compound & space group & functional & S_vib(50 K) [J/(mol K)] & S_vib(100 K) [J/(mol K)] & S_vib(200 K) [J/(mol K)] & S_vib(298 K) [J/(mol K)] & S_vib(600 K) [J/(mol K)] & S_vib(1000 K) [J/(mol K)] & lab value \\
\hline
Au3Er3Sb4 & I-43d & r²SCAN & 80 & 200 & 356 & 452 & 624 & 751 & - \\
FeMn2O12P3 & C2/c & r2SCAN+U & 20 & 74 & 193 & 297 & 540 & 749 & - \\
Cr3Si-type Nb3Pt & - & r²SCAN & 18.4 & 56.0 & 112.8 & 150.4 & 218.4 & 268.8 & - \\
CrMn2SSe3 & Cm & r²SCAN & 23.1 & 78.4 & 171.5 & 234.5 & 352.8 & 441.0 & - \\
HfTi3C4 & Pm-3m & r²SCAN & 2.4 & 18.4 & 68.0 & 117.6 & 232.8 & 328.8 & - \\
CoLaNaO6W & P21 & r2SCAN+U & 16 & 60 & 151 & 224 & 377 & 499 & - \\
F6MgPdZn & P-31c & r²SCAN & 12.6 & 51.3 & 137.7 & 208.8 & 351.9 & 463.5 & - \\
pyrochlore O7Ti2Y2 & - & r²SCAN & 20 & 62 & 151 & 228 & 394 & 528 & standard entropy = 211 J/(mol K) (single crystal, 298.15 K, integrated heat capacity) \\
PbSnTe2 & R-3m & r2SCAN+rVV10 & 51.2 & 107.6 & 172.8 & 212.0 & 281.6 & 332.4 & - \\
La2MnO6Ti & P21/c & r2SCAN+U & 16 & 59 & 149 & 224 & 380 & 503 & - \\
Br3In & C2/m & r2SCAN+rVV10 & 33.6 & 78.0 & 138.4 & 176.4 & 245.2 & 295.6 & standard entropy = 178.7 J/(mol K) (298 K) \\
In2Mg3S6 & R3 & r2SCAN+rVV10 & 38 & 107 & 229 & 321 & 500 & 638 & - \\
YRu4Sn6 & I-42m & r²SCAN & 50 & 151 & 305 & 407 & 594 & 733 & - \\
Hg4N6O19Pb2 & Fd-3m & r²SCAN & 170 & 381 & 663 & 859 & 1271 & 1624 & - \\
BaZn(CN2)2 & Pbca & r²SCAN & 17.6 & 54.4 & 119.2 & 168.8 & 276.0 & 365.6 & - \\
Cu3Au-type MnZn3 & - & r²SCAN & 10.8 & 43.6 & 99.2 & 136.0 & 204.0 & 254.4 & - \\